Calculated properties

We ran HSE06 on Mg on Si's site in β-Si3N4 [P63/m] and found that its net spin moment (charge 0) is 2 μB, its net spin moment (charge -1) is 1 μB and its net spin moment (charge -2) is 0 μB.
We ran HSE06 on CrMn3Na3Se8 [R-3m, rhombohedral] and found that its calculated band gap is 0.00 eV.
When SnZnSm [P63/mmc, hexagonal] is calculated with r²SCAN, the volume is 24.0 Å³ per atom.
When B2NP [Pmc21, orthorhombic] (under biaxial strain of +1.2% in the (001) plane) is calculated with GFN1-xTB (tight binding), the energy relative to the unstrained cell is 4.646 meV/atom and the mean in-plane stress, positive in tension is 6.879 GPa.
We ran r2SCAN shifted to the HSE06 gap on Cm2SCl4 [C2/c, monoclinic] and found that its onset of direct absorption at 1 per μm is 4.72 eV, its calculated onset above band gap is 0.03 eV, its onset of direct absorption at 10 per μm is 4.79 eV, its direct absorption at 589 nm is 0.00 per μm and its efficiency of an ideal solar cell 0.5 μm thick by direct absorption is 0.0 %.
When TaYCa2O6 [Pc, monoclinic] is calculated with r²SCAN, the elastic constant (C11) is 219 GPa, the elastic constant (C12) is 97.5 GPa, the elastic constant (C13) is 71.4 GPa, the elastic constant (C22) is 272 GPa, the elastic constant (C23) is 87.1 GPa and the elastic constant (C33) is 190 GPa.
When the (100) surface of TiPd3 [I4/mmm] (3.9 Å film) is calculated with r2SCAN+rVV10, the calculated band gap is 0.00 eV.
We ran r2SCAN+rVV10 on SrPtBi2 [Cmcm] and found that its volume is 29.3 Å³ per atom.
When a vacant B site (Va_B) in CoBO3 [R-3c, rhombohedral] is calculated with HSE06 (remark: further charges may be stable), the transition level above valence band (0/-1) is 2.23 eV, the transition level below conduction band (0/-1) is 1.04 eV, the transition level above valence band (-1/-2) is 2.75 eV and the transition level below conduction band (-1/-2) is 0.52 eV.
We ran r2SCAN with HSE06 band edges on a Sn dopant on a Sb site (Sn_Sb) in RhSbS3 [Pnma, orthorhombic] (remark: further charges may be stable) and found that its unpaired electrons (charge 0) is 1 and its unpaired electrons (charge -1) is 0.00.
When MgAgAuGa [F-43m] is calculated with r²SCAN, the colour CIELAB (L*) is 84, the colour CIELAB (a*) is 0.00, the colour CIELAB (b*) is -4 and the colour CIELAB (C*) is 4.
In experiments on unstrained AgAlO2 (Pna21), the band gap is 2.95 eV (powder). We ran PBEsol on AgAlO2 [Pna21] (+3.6% shear strain between [001] and [010]) and found that its calculated band gap is 0.75 eV.